{"formula": "CdMgGeO4", "sg": "Pnma", "case": "temperature: 300", "xc": "Boltzmann equation in PET-MAD, on a structure that the potential relaxed and DFT didn't", "fractional contribution of the wave-like channel to κ_ph at room temperature from the BTE using a machine-learning potential (MLP) [%]": 16, "relative contribution of four-phonon processes to the scattering of heat-carrying modes at room temperature, from the Boltzmann transport equation with a machine-learned potential [%]": 7, "MFP below which phonons contribute 50% of κ_lat at room temperature (ML potential, BTE) [nm]": 11.9}
{"formula": "Ge3SeS2", "sg": "Cmc2_1", "xc": "r2SCAN", "volume per atom [Å³/atom]": 24}
{"formula": "LuCuS2", "sg": "P21/c", "xc": "r²SCAN+rVV10", "density ρ [g/cm^3]": 7.16, "decomposition energy (negative if stable) [meV/atom]": 29, "cohesive energy [eV per atom]": 5.26}
{"formula": "AlMoNb2", "sg": "Fm-3m", "xc": "PET-OMAD, quasi-harmonic to first order (on a structure that the potential relaxed and DFT didn't)", "direction-averaged linear CTE at room temperature (MLIP) [×10⁻⁶ K⁻¹]": 9.1, "mean α_L (ML potential, 300–1000 K) [×10⁻⁶ K⁻¹]": 9.5, "Grüneisen γ (300 K, ML potential)": 1.96, "linear thermal expansion coefficient along the a axis at room temperature from a machine-learning potential [×10⁻⁶ K⁻¹]": 9.1, "linear thermal expansion coefficient along the b axis at room temperature from a machine-learned potential [×10⁻⁶ K⁻¹]": 9.1, "thermal expansion coefficient along the c axis at room temperature from a machine-learned potential [×10⁻⁶ K⁻¹]": 9.1}
{"formula": "AlSrSiH", "sg": "P3m1", "xc": "PBEsol", "volume per atom [Å³/atom]": 18}
{"formula": "MgO2", "sg": "Imm2", "case": "no spin", "xc": "r²SCAN+rVV10", "volume per atom [Å³/atom]": 10}
{"formula": "AlInNSb", "sg": "R3m", "xc": "MACE-MPA-0 (machine-learned potential)", "VRH shear modulus G [GPa]": 20.34, "VRH Young's modulus [GPa]": 55.01, "single-crystal elastic constant C11 [GPa]": 80.29, "single-crystal elastic constant C12 [GPa]": 44.68, "single-crystal elastic constant C13 [GPa]": 52.52, "single-crystal elastic constant C33 [GPa]": 109.9}
{"formula": "Gd3Ni2", "sg": "Cmcm", "xc": "PBE", "volume per atom [Å³/atom]": 24, "experimental value": "Gd3Ni2 (C2/m): volume 23.18 Å³/atom (293 K, diffraction)"}
{"formula": "Ni3Zr3Sb4", "sg": "I-43d", "xc": "a learned potential, quasi-harmonic to first order, on a structure that the potential relaxed and DFT didn't", "direction-averaged linear CTE at room temperature (MLIP) [×10⁻⁶ K⁻¹]": 10.5, "mean α_L (ML potential, 300–1000 K) [×10⁻⁶ K⁻¹]": 10.9, "Grüneisen γ (300 K, ML potential)": 1.97, "thermal pressure coefficient at room temperature from a machine-learning potential [MPa/K]": 4.16, "linear thermal expansion coefficient along the a axis at room temperature from a machine-learning potential [×10⁻⁶ K⁻¹]": 10.5, "linear thermal expansion coefficient along the b axis at room temperature from a machine-learned potential [×10⁻⁶ K⁻¹]": 10.5}
{"formula": "CdNaPO4", "sg": "Fdd2", "xc": "r²SCAN+rVV10", "density ρ [g/cm^3]": 4.50, "cohesive energy [eV per atom]": 4.73}
{"formula": "cubic HfB", "xc": "PET-OMAD-S (machine-learned potential)", "volume per atom [Å³/atom]": 14}
{"formula": "B2AsSb", "sg": "R3m", "xc": "PBE", "hole effective mass (harmonic mean over directions) [m0]": 0.225}